First-principles data

Within r²SCAN, O<sub>8</sub>SnTi<sub>3</sub> (P2) is found to have a mean LO phonon frequency ω<sub>LO</sub> of 86 meV. In experiments on AuCu3 (Pm-3m), the volume is 13.08 Å³/atom (diffraction). AuCu<sub>3</sub> (Pmmm) was studied in EAM (force field), where its mean atomic volume equals 12.8 Å^3/atom.